Simulation summary

Ba(BF4)2 (C2/m); DD-r2SCANH with spin-orbit coupling; calculated VBM–CBM gap: 14.7 eV
cubic MnTi2O4; DFT-PBE; formation enthalpy: -2.5 eV/atom
Ca3V2O8 (C2/m, monoclinic); DFT-HSE06; calculated minimum direct band gap: 5.25 eV [experiment: Ca3V2O8 (R3c): band gap 3.55 eV (powder, UV-vis diffuse reflectance)]
Cs3NbO2(O2)2 (P-42m, tetragonal); DFT-r2SCAN; total magnetic moment per atom: 0.0 μ_B/atom
ordered Sc0.25Ga0.25Al0.5N (P-42m, tetragonal), +2.4% biaxial strain in the (001) plane; MACE-MPA-0 (machine-learned potential); atomic volume: 12 Å3/atom
rock-salt ScAs (Fm-3m, cubic); DFT-r2SCAN; atomic volume: 21 Å3/atom [experiment: volume 20.39 Å³/atom (diffraction)]
CaAuPb (F-43m, cubic); DFT-r2SCAN; crystal density: 8.94 g/cc; cohesive energy: 3.43 eV/atom; total DOS at the Fermi energy: 0.675 per eV per atom
KTaN2 (P4/nmm, tetragonal); r2SCAN+rVV10; crystal density: 6.15 g/cc; E_compound − E_competing phases: 91 meV atom⁻¹; cohesive energy: 5.76 eV/atom
rock-salt ScN, at 1.5 GPa; DFT-PBEsol; Poisson's ratio (Hill): 0.194; aggregate compressional wave velocity VP: 10.06 km/s; aggregate shear-wave velocity VS: 6.198 km/s; Debye temperature from elastic constants: 912.4 K [experiment: ScN (Fm-3m) at ambient pressure: Debye temperature 721 K]
ordered Ta0.5Nb0.5Re (Fm-3m, cubic); DFT-r2SCAN; crystal density: 16.55 g/cc; E_compound − E_competing phases: 1 meV atom⁻¹; cohesive energy: 7.80 eV/atom; total DOS at the Fermi energy: 0.23 per eV per atom
LaRhGe3 (I4mm); DFT-r2SCAN; atomic volume: 20 Å3/atom
KErSe2 (R-3m); DFT-PBE; crystal density: 5.22 g/cc; E_compound − E_competing phases: -165 meV atom⁻¹